Computed values

Q: What does rigid-ion Morse (force field) give for ilmenite-type MgSiO3 (+1.5% uniaxial strain along [0001])?
A: The volume is 9.4 Å3/atom.
Measurements on unstrained MgSiO3 (R-3) find a volume of 8.75 Å³/atom (diffraction).